With DFT (r2SCAN), we obtain for TiSi3O8 [Pmmm] a lowest optical phonon frequency at Γ (imaginary shown as negative) of 164.1 cm⁻¹, an average linear thermal expansion coefficient at 300 K of 4.685 ×10⁻⁶ K⁻¹, a mode-averaged Grüneisen parameter at T = 300 K of 1.307, a Cp(300 K) of 183.2 J/(mol K) and a third-law entropy at 298.15 K of 122.8 J/(mol K). With DFT (PBEsol), we obtain for TaRhIr2 [P4/mmm] a lowest optical phonon frequency at Γ (imaginary shown as negative) of 128.5 cm⁻¹, an average linear thermal expansion coefficient at 300 K of 6.181 ×10⁻⁶ K⁻¹, a mode-averaged Grüneisen parameter at T = 300 K of 2.278, a Cp(300 K) of 97.28 J/(mol K) and a third-law entropy at 298.15 K of 133.88 J/(mol K). Calculations on VMo [Fd-3m] with DFT (r2SCAN) yield a lowest optical phonon frequency at Γ (imaginary shown as negative) of 235.1 cm⁻¹, an average linear thermal expansion coefficient at 300 K of 6.151 ×10⁻⁶ K⁻¹, a mode-averaged Grüneisen parameter at T = 300 K of 1.617, a Cp(300 K) of 46.94 J/(mol K) and a third-law entropy at 298.15 K of 52.84 J/(mol K). Calculations on ordered In0.4Ga0.4Al0.2P [I-4m2] with PET-OMAD-S (machine-learned potential) yield a lowest optical phonon frequency at Γ (imaginary shown as negative) of 53.89 cm⁻¹, an average linear thermal expansion coefficient at 300 K of 3.299 ×10⁻⁶ K⁻¹, a mode-averaged Grüneisen parameter at T = 300 K of 0.439, a Cp(300 K) of 44.14 J/(mol K) and a third-law entropy at 298.15 K of 58.48 J/(mol K). As measured, Nb0.75Sb0.25 (alloy, Pm-3n) at ambient pressure has a heat capacity of 24.45 J/(mol K) (300 K, heat-pulse calorimetry). With DFT (PBEsol), we obtain for A15 Nb3Sb (under 4 GPa) a lowest optical phonon frequency at Γ (imaginary shown as negative) of 118.3 cm⁻¹, an average linear thermal expansion coefficient at 300 K of 6.230 ×10⁻⁶ K⁻¹, a mode-averaged Grüneisen parameter at T = 300 K of 1.711, a Cp(300 K) of 95.96 J/(mol K) and a third-law entropy at 298.15 K of 123.08 J/(mol K). Calculations on MoPt [P4/mmm] with DFT (r2SCAN) yield a lowest optical phonon frequency at Γ (imaginary shown as negative) of 129.5 cm⁻¹, an average linear thermal expansion coefficient at 300 K of 10.08 ×10⁻⁶ K⁻¹, a CTE perpendicular to c at 300 K of 13.04 ×10⁻⁶ K⁻¹, a c-axis coefficient of thermal expansion (CTE) at 300 K of 4.172 ×10⁻⁶ K⁻¹, a mode-averaged Grüneisen parameter at T = 300 K of 3.343 and a Cp(300 K) of 50.40 J/(mol K). With PET-OMAD-S (machine-learned potential), we obtain for Y2C3N6 [C2/m] a lowest optical phonon frequency at Γ (imaginary shown as negative) of 107.0 cm⁻¹, an average linear thermal expansion coefficient at 300 K of 7.240 ×10⁻⁶ K⁻¹, a mode-averaged Grüneisen parameter at T = 300 K of 0.911, a Cp(300 K) of 182.5 J/(mol K) and a third-law entropy at 298.15 K of 185.9 J/(mol K). With DFT (r2SCAN), we obtain for GaAl2P3 [C222] a lowest optical phonon frequency at Γ (imaginary shown as negative) of 114.9 cm⁻¹, an average linear thermal expansion coefficient at 300 K of 3.849 ×10⁻⁶ K⁻¹, a mode-averaged Grüneisen parameter at T = 300 K of 0.614, a Cp(300 K) of 125.34 J/(mol K) and a third-law entropy at 298.15 K of 131.16 J/(mol K). With PET-OMAD-S (machine-learned potential), we obtain for MgCdO2 [Pmmn] a lowest optical phonon frequency at Γ (imaginary shown as negative) of 86.05 cm⁻¹, an average linear thermal expansion coefficient at 300 K of 12.77 ×10⁻⁶ K⁻¹, a mode-averaged Grüneisen parameter at T = 300 K of 1.774, a Cp(300 K) of 85.80 J/(mol K) and a third-law entropy at 298.15 K of 90.16 J/(mol K). With DFT (PBEsol), we obtain for Nb3Rh [Pm-3n] a lowest optical phonon frequency at Γ (imaginary shown as negative) of 108.0 cm⁻¹, an average linear thermal expansion coefficient at 300 K of 5.759 ×10⁻⁶ K⁻¹, a mode-averaged Grüneisen parameter at T = 300 K of 1.571, a Cp(300 K) of 97.68 J/(mol K) and a third-law entropy at 298.15 K of 133.72 J/(mol K). With DFT (r2SCAN), we obtain for Heusler TiRu2Sn [Fm-3m] a lowest optical phonon frequency at Γ (imaginary shown as negative) of 213.7 cm⁻¹, an average linear thermal expansion coefficient at 300 K of 6.872 ×10⁻⁶ K⁻¹, a mode-averaged Grüneisen parameter at T = 300 K of 1.865, a Cp(300 K) of 93.56 J/(mol K) and a third-law entropy at 298.15 K of 113.96 J/(mol K). Calculations on magnesium boronitride (Mg3BN3) [P4/mmm] (under 10 GPa) with DFT (LDA) yield a lowest optical phonon frequency at Γ (imaginary shown as negative) of 144.4 cm⁻¹, an average linear thermal expansion coefficient at 300 K of 7.613 ×10⁻⁶ K⁻¹, a CTE perpendicular to c at 300 K of 8.158 ×10⁻⁶ K⁻¹, a c-axis coefficient of thermal expansion (CTE) at 300 K of 6.522 ×10⁻⁶ K⁻¹, a mode-averaged Grüneisen parameter at T = 300 K of 1.334 and a Cp(300 K) of 118.02 J/(mol K). With PET-OMAD-S (machine-learned potential), we obtain for CaLaCdCu [F-43m] a lowest optical phonon frequency at Γ (imaginary shown as negative) of 66.94 cm⁻¹, an average linear thermal expansion coefficient at 300 K of 15.23 ×10⁻⁶ K⁻¹, a mode-averaged Grüneisen parameter at T = 300 K of 1.392, a Cp(300 K) of 99.44 J/(mol K) and a third-law entropy at 298.15 K of 183.80 J/(mol K). With DFT (r2SCAN), we obtain for antiperovskite Cr3GaN [Pm-3m] a lowest optical phonon frequency at Γ (imaginary shown as negative) of 94.66 cm⁻¹, an average linear thermal expansion coefficient at 300 K of 7.274 ×10⁻⁶ K⁻¹, a mode-averaged Grüneisen parameter at T = 300 K of 1.777, a Cp(300 K) of 107.20 J/(mol K) and a third-law entropy at 298.15 K of 121.20 J/(mol K). As measured, Na2S (Fm-3m) has a heat capacity of 82.8 J/(mol K) (298 K) and a standard entropy of 23.4 cal/(mol K) (298 K). Calculations on antifluorite disodium sulfide (Na2S) [Fm-3m] with PET-OMAD-S (machine-learned potential) yield a lowest optical phonon frequency at Γ (imaginary shown as negative) of 185.7 cm⁻¹, an average linear thermal expansion coefficient at 300 K of 32.64 ×10⁻⁶ K⁻¹, a mode-averaged Grüneisen parameter at T = 300 K of 1.633, a Cp(300 K) of 74.10 J/(mol K) and a third-law entropy at 298.15 K of 97.80 J/(mol K). Calculations on YB2C2 [I4/mcm] with PET-OMAD-S (machine-learned potential) yield a lowest optical phonon frequency at Γ (imaginary shown as negative) of 161.8 cm⁻¹, an average linear thermal expansion coefficient at 300 K of 7.568 ×10⁻⁶ K⁻¹, a mode-averaged Grüneisen parameter at T = 300 K of 1.487, a Cp(300 K) of 73.00 J/(mol K) and a third-law entropy at 298.15 K of 62.05 J/(mol K). With DFT (PBEsol), we obtain for NbPtGa [F-43m] a lowest optical phonon frequency at Γ (imaginary shown as negative) of 191.6 cm⁻¹, an average linear thermal expansion coefficient at 300 K of 6.247 ×10⁻⁶ K⁻¹, a mode-averaged Grüneisen parameter at T = 300 K of 1.594, a Cp(300 K) of 70.89 J/(mol K) and a third-law entropy at 298.15 K of 95.58 J/(mol K). Calculations on BaCa3Pd [Pm-3m] with DFT (PBEsol) yield a lowest optical phonon frequency at Γ (imaginary shown as negative) of 40.10 cm⁻¹, an average linear thermal expansion coefficient at 300 K of 13.43 ×10⁻⁶ K⁻¹, a mode-averaged Grüneisen parameter at T = 300 K of 0.903, a Cp(300 K) of 126.05 J/(mol K) and a third-law entropy at 298.15 K of 231.25 J/(mol K). Calculations on ordered GaP0.6As0.4 [Imm2] with DFT (r2SCAN) yield a lowest optical phonon frequency at Γ (imaginary shown as negative) of 70.71 cm⁻¹, an average linear thermal expansion coefficient at 300 K of 5.162 ×10⁻⁶ K⁻¹, a mode-averaged Grüneisen parameter at T = 300 K of 0.727, a Cp(300 K) of 44.76 J/(mol K) and a third-law entropy at 298.15 K of 56.68 J/(mol K). With DFT (PBEsol), we obtain for dihafnium sulfide (Hf2S) [P-3m1] a lowest optical phonon frequency at Γ (imaginary shown as negative) of 103.6 cm⁻¹, an average linear thermal expansion coefficient at 300 K of 6.624 ×10⁻⁶ K⁻¹, a CTE perpendicular to c at 300 K of 4.113 ×10⁻⁶ K⁻¹, a c-axis coefficient of thermal expansion (CTE) at 300 K of 11.65 ×10⁻⁶ K⁻¹, a mode-averaged Grüneisen parameter at T = 300 K of 1.423 and a Cp(300 K) of 69.99 J/(mol K). Calculations on MgScCu2 [Fm-3m] with DFT (PBEsol) yield a lowest optical phonon frequency at Γ (imaginary shown as negative) of 104.2 cm⁻¹, an average linear thermal expansion coefficient at 300 K of 15.69 ×10⁻⁶ K⁻¹, a mode-averaged Grüneisen parameter at T = 300 K of 1.662, a Cp(300 K) of 97.76 J/(mol K) and a third-law entropy at 298.15 K of 136.84 J/(mol K). Calculations on ordered Sn0.5Si0.5O2 [P2/c] with DFT (r2SCAN) yield a lowest optical phonon frequency at Γ (imaginary shown as negative) of 162.9 cm⁻¹, an average linear thermal expansion coefficient at 300 K of 4.066 ×10⁻⁶ K⁻¹, a mode-averaged Grüneisen parameter at T = 300 K of 1.112, a Cp(300 K) of 48.87 J/(mol K) and a third-law entropy at 298.15 K of 37.32 J/(mol K). Calculations on In2Se5 [I4/m] with DFT (r2SCAN) yield a lowest optical phonon frequency at Γ (imaginary shown as negative) of 52.40 cm⁻¹, an average linear thermal expansion coefficient at 300 K of 11.64 ×10⁻⁶ K⁻¹, a CTE perpendicular to c at 300 K of 12.81 ×10⁻⁶ K⁻¹, a c-axis coefficient of thermal expansion (CTE) at 300 K of 9.287 ×10⁻⁶ K⁻¹, a mode-averaged Grüneisen parameter at T = 300 K of 0.520 and a Cp(300 K) of 168.98 J/(mol K). With PET-OMAD-S (machine-learned potential), we obtain for TaNi2Si2 [I4/mmm] a lowest optical phonon frequency at Γ (imaginary shown as negative) of 137.7 cm⁻¹, an average linear thermal expansion coefficient at 300 K of 8.521 ×10⁻⁶ K⁻¹, a mode-averaged Grüneisen parameter at T = 300 K of 1.827, a Cp(300 K) of 109.40 J/(mol K) and a third-law entropy at 298.15 K of 132.00 J/(mol K). Calculations on YCu4In [F-43m] with PET-OMAD-S (machine-learned potential) yield a lowest optical phonon frequency at Γ (imaginary shown as negative) of 101.3 cm⁻¹, an average linear thermal expansion coefficient at 300 K of 17.38 ×10⁻⁶ K⁻¹, a mode-averaged Grüneisen parameter at T = 300 K of 2.053, a Cp(300 K) of 148.20 J/(mol K) and a third-law entropy at 298.15 K of 219.72 J/(mol K). With PET-OMAD-S (machine-learned potential), we obtain for CuSiPS [R3m] a lowest optical phonon frequency at Γ (imaginary shown as negative) of 85.17 cm⁻¹, an average linear thermal expansion coefficient at 300 K of 6.037 ×10⁻⁶ K⁻¹, a CTE perpendicular to c at 300 K of 6.957 ×10⁻⁶ K⁻¹, a c-axis coefficient of thermal expansion (CTE) at 300 K of 4.198 ×10⁻⁶ K⁻¹, a mode-averaged Grüneisen parameter at T = 300 K of 0.863 and a Cp(300 K) of 85.32 J/(mol K). With DFT (PBEsol), we obtain for ordered In0.5Al0.5S [C2/c] a lowest optical phonon frequency at Γ (imaginary shown as negative) of 20.44 cm⁻¹, an average linear thermal expansion coefficient at 300 K of 11.54 ×10⁻⁶ K⁻¹, a mode-averaged Grüneisen parameter at T = 300 K of 0.413, a Cp(300 K) of 44.82 J/(mol K) and a third-law entropy at 298.15 K of 69.98 J/(mol K). Calculations on delta-tungsten mononitride (WN) with PET-OMAD-S (machine-learned potential) yield a lowest optical phonon frequency at Γ (imaginary shown as negative) of 461.5 cm⁻¹, an average linear thermal expansion coefficient at 300 K of 6.295 ×10⁻⁶ K⁻¹, a CTE perpendicular to c at 300 K of 10.54 ×10⁻⁶ K⁻¹, a c-axis coefficient of thermal expansion (CTE) at 300 K of -2.200 ×10⁻⁶ K⁻¹, a mode-averaged Grüneisen parameter at T = 300 K of 2.009 and a Cp(300 K) of 41.58 J/(mol K). With DFT (r2SCAN), we obtain for MgRh2Al [Fm-3m] a lowest optical phonon frequency at Γ (imaginary shown as negative) of 200.9 cm⁻¹, an average linear thermal expansion coefficient at 300 K of 9.003 ×10⁻⁶ K⁻¹, a mode-averaged Grüneisen parameter at T = 300 K of 1.740, a Cp(300 K) of 91.08 J/(mol K) and a third-law entropy at 298.15 K of 102.52 J/(mol K). Calculations on SrSnSSe [Pmm2] with DFT (PBEsol) yield a lowest optical phonon frequency at Γ (imaginary shown as negative) of 37.06 cm⁻¹, an average linear thermal expansion coefficient at 300 K of 11.70 ×10⁻⁶ K⁻¹, a mode-averaged Grüneisen parameter at T = 300 K of 1.033, a Cp(300 K) of 97.52 J/(mol K) and a third-law entropy at 298.15 K of 164.68 J/(mol K). Calculations on HfIrSn [F-43m] with DFT (PBEsol) yield a lowest optical phonon frequency at Γ (imaginary shown as negative) of 141.9 cm⁻¹, an average linear thermal expansion coefficient at 300 K of 6.950 ×10⁻⁶ K⁻¹, a mode-averaged Grüneisen parameter at T = 300 K of 1.681, a Cp(300 K) of 75.63 J/(mol K) and a third-law entropy at 298.15 K of 120.78 J/(mol K). With PET-OMAD-S (machine-learned potential), we obtain for ordered Sc0.5In0.25Al0.25N [P2/m] a lowest optical phonon frequency at Γ (imaginary shown as negative) of 153.1 cm⁻¹, an average linear thermal expansion coefficient at 300 K of 9.919 ×10⁻⁶ K⁻¹, a mode-averaged Grüneisen parameter at T = 300 K of 2.063, a Cp(300 K) of 39.42 J/(mol K) and a third-law entropy at 298.15 K of 35.28 J/(mol K).